According to r2SCAN meta-GGA, Sc₅C₃As in Cmcm has a density ρ of 4.01 g/cm³, an energy relative to competing phases of 12 meV atom⁻¹, a cohesive energy of the solid of 5.95 eV per atom and a DOS at the Fermi level of 0.05 per eV per atom.
According to r2SCAN+rVV10, C₄H₉N in P2₁/c has a n(C 2p) per atom summed over filled states of 3.0, an occupied C 2p band center relative to the valence band maximum of -4.96 eV, a n(H 1s) per atom summed over filled states of 0.7, an occupied H 1s band center relative to the valence band maximum of -5.46 eV, a n(N 2p) per atom summed over filled states of 3.8 and an occupied N 2p band center relative to the valence band maximum of -3.90 eV.
At the HSE06 hybrid DFT level, N replacing S in CsKZrS₃ in C2/c (site 8f at 0.22 0.04 0.5) (remark: further charges may be stable) shows a transition level ε(3+/+) measured from the VBM of 0.39 eV, a transition level ε(3+/+) measured down from the CBM of 2.61 eV, a transition level ε(+/−) measured from the VBM of 1.09 eV and a transition level ε(+/−) measured down from the CBM of 1.91 eV.
At the HSE12s level, Y₂AlSi₂ in Immm shows an atomic volume of 20.3 Å³/atom. In experiments on it, the volume is 20.17 Å³/atom (diffraction).
At the M05 level, Na₂TiTeO₆ in R3 (-0.8% biaxial strain in the (0001) plane) shows a theoretical E_g (direct) of 5.595 eV.
At the r2SCAN meta-GGA level, SmMn₂Si₂ in I4/mmm shows a shear modulus of 69.3 GPa, a Young's modulus E of 167 GPa, a lateral contraction ratio ν of 0.20, a density ρ of 6.06 g/cm³, an incompressibility K of 93.9 GPa and a Ranganathan–Ostoja-Starzewski anisotropy index of 0.04.
According to DFT (PBEsol), the (100) surface of HfNi2B2 in I4/mmm (5.1 Å film) has a surface formation energy of 3.33 J m-2.
At the r2SCAN and HSE06 level, cubic K₂NiFe(CN)₆ (remark: has imaginary modes) shows an electronic part of the relative permittivity (ε_el) of 2.77, a refractive index n of 1.66, a double refraction of 0.000, a reflectance R (hν < E_g) of 0.062, an electronic polarizability volume of 23.2 Å³ per formula unit and a maximum polar LO phonon wavenumber of 2158 cm^-1.